| crystal | symmetry | case | theory | average volume per atom [Å³/atom] | measured |
|---|---|---|---|---|---|
| HfTi2Mo | P4/mmm | - | r²SCAN | 17.8 | - |
| ScCu2Au | Pmmn | - | r²SCAN | 15.2 | - |
| LaWN2 | P4/mmm | - | DFT-LDA | 13.8 | - |
| cubic spinel cadmium indate | - | - | r²SCAN | 13.9 | volume 13.75 Å³/atom (diffraction) |
| TiPd9Te2 | P4/mmm | - | r²SCAN | 16.2 | - |
| CO2 | Pbcn | - | DFT-LDA | 11.8 | CO2 (Pa-3): volume 14.82 Å³/atom (150 K, diffraction) |
| Pt2Te3Se | C2/m | - | r²SCAN+rVV10 | 23.9 | - |
| cubic sodium chlorate | - | - | MACE-MPA-0 (a learned potential that was trained on PBE), at its own relaxed structure and not DFT's | 15.0 | volume 14.18 Å³/atom (diffraction) |
| TaSi | Pnma | -0.5% uniaxial strain along [001] | SevenNet-0 (machine-learned potential) | 15.3 | - |
| CaY2HfSe6 | C2/m | - | r²SCAN | 27.6 | - |
| Ba8Pt8Te8SeO47 | P1 | - | r²SCANh | 15.5 | - |
| beryllium oxide | P4_2/mnm | +3% biaxial strain parallel to (110) | r²SCAN+D3(BJ) | 7.4 | unstrained BeO (P42/mnm): volume 6.97 Å³/atom (diffraction) |
| SrCu2O3 | Cmmm | - | DFT-LDA | 12.7 | - |
| CrIrTe4 | C2/m | - | r²SCAN+rVV10 | 25.2 | - |
| dicesium pentasulfide | P2_12_12_1 | - | r²SCAN+rVV10 | 31.2 | volume 31.99 Å³/atom (diffraction) |
| Ni2Se3 | R-3 | - | MACE-MPA-0 (machine-learned potential) | 17.8 | - |
| ordered Zr0.25Ti0.75N | Cmmm | - | r²SCAN | 10.2 | - |
| ordered Si0.5Ge0.125Sn0.375 | P3m1 | -0.8% biaxial strain parallel to (0001) | PET-MAD-S 1.6 (machine-learned potential) | 25.5 | - |
| Hf2CrMn3 | R-3m | - | MACE-MPA-0 (machine-learned potential) | 14.6 | - |
| LaYMo2N6 | Pm | - | PET-OMAD-S (machine-learned potential) | 15.9 | - |
| Sc4TeSe2 | Cmcm | - | r²SCAN+rVV10 | 22.0 | - |
| Nb2Mo3O14 | Pm | - | r²SCAN | 14.0 | - |
| CdGa3(CN2)N3 | P3m1 | - | HSE | 12.2 | - |
| PNO2F6 | C2/m | +2% biaxial strain in the (001) plane | BLYP+D3(BJ) | 11.4 | - |